Simulation summary

Task: estimate the DFT-HSE06 result for C13H13NO (P-1).
Answer: computed Eg 4.5 eV

Task: estimate the DFT-PBEsol result for Sn5GeSi4 (Imm2).
Answer: computed Eg 0.2 eV

Q: What does DFT-r2SCAN give for PbHf2C (P63/mmc) (-1.5% biaxial strain parallel to (0001))?
A: The computed Eg is 0.0 eV.

Task: estimate the DFT-HSE06 result for GeO2 (Cc).
Answer: computed Eg 5.5 eV
Experimentally, GeO2 (rutile, P42/mnm) has a band gap of 4.68 eV.

Task: estimate the DFT-HSE06 result for TaLi7O6 (R3) ((10-10)-plane biaxial strain: +1%, cell clamped out of plane).
Answer: computed Eg 6.1 eV

Q: What does CAM-B3LYP+SOC give for chalcopyrite ZnSnP2 (I-42d) (+1.6% uniaxial strain along [001])?
A: The computed Eg is 4.0 eV.
In experiments on unstrained ZnSnP2 (I-42d), the band gap is 1.45 eV (298 K).

Q: What does DFT-HSE06 give for La5Si2BO13 (Pm)?
A: The computed Eg is 6.1 eV.

Task: estimate the DFT-HSE06 result for SbO5P (C2/c).
Answer: computed Eg 4.9 eV

Q: What does DFT-HSE06 give for Cu2NiBa (R3m)?
A: The computed Eg is 0.0 eV.

Task: estimate the DFT-r2SCAN result for Ru2SiGe (R-3m) (superlattice period 2 + 2).
Answer: computed Eg 0.0 eV
In the lab, RuSi0.5Ge0.5 (alloy, P213) shows a band gap of 0.2 eV (electrical transport).

Task: estimate the DFT-HSE06 result for C6H4N2O7U (C2).
Answer: computed Eg 4.2 eV

Q: What does GFN1-xTB (tight binding) give for Cu2BeI4 (I-42m)?
A: The computed Eg is 3.8 eV.

Q: What does DFT-PBEsol give for Ca2Pt2In (C2/c) (+1.5% biaxial strain in the (100) plane)?
A: The computed Eg is 0.0 eV.

Task: estimate the DFT-HSE06 result for Fe2AgTlBr8 (C2/m).
Answer: computed Eg 2.3 eV

Task: estimate the DFT-HSE06 result for C15H12Cl2N2O3 (Cc).
Answer: computed Eg 3.3 eV

Q: What does DFT-HSE06 give for BaMnS2O8 (R-3)?
A: The computed Eg is 6.3 eV.